Simulation summary

AgP2Se6V in #1, interstitial silver diffusion, ion charge: 1, path: the easiest / r2SCAN+rVV10 on a learned potential's paths / E_m 0.45 eV
PtP2(100) (Pa-3)/Al2O3(100) (C2/m) interface / r2SCAN+rVV10 with HSE06 band edges / E_v(PtP2) - E_v(Al2O3) 1.50 eV / E_c(PtP2) - E_c(Al2O3) -3.38 eV
Bi3O12SbW2 in #1, n-type conduction / r2SCAN+SOC / peak τ-scaled power factor σS²/τ at 300 K 6.2 ×10¹⁰ W/(m K² s) / peak τ-scaled power factor σS²/τ at 600 K 13 ×10¹⁰ W/(m K² s) / peak τ-scaled power factor σS²/τ at 900 K 21 ×10¹⁰ W/(m K² s)
C3ScW2(10-10) surface in #194 / DFT (r2SCAN) / E_surf 2.8 J/m2
Ag3S3SeV in #160 / r2SCAN+rVV10 and r2SCAN / hole polaron coupling constant (Froehlich alpha) 0.272 / h⁺ polaron binding energy 8.6 meV / m_pol (holes) 0.83 m0 / average ħω_LO 32 meV
TiAg3Zn4 in P4/mmm / DFT (r2SCAN) / density of electronic states at ε_F 0.32 per eV per atom
AuSeTe2Y4 in #10 / r2SCAN+rVV10 (remark: metallic, and in good metals electrons carry most of the heat) / B/G ratio 2.00 / longitudinal elastic wave velocity (v_l) 4.08 km s⁻¹ / transverse elastic wave velocity v_t 2.23 km s⁻¹ / average acoustic velocity 2.49 km s⁻¹ / Debye temp. 247 K / lower limit of lattice thermal conductivity 0.53 W/(m K)
As2Se3 in #164 / RPA@r2SCAN / formation energy per atom -0.1 eV per atom; vs lab value: As2Se3 (P21/c): formation enthalpy = -85.9 kJ/mol (at 298 K, by fluorine combustion calorimetry)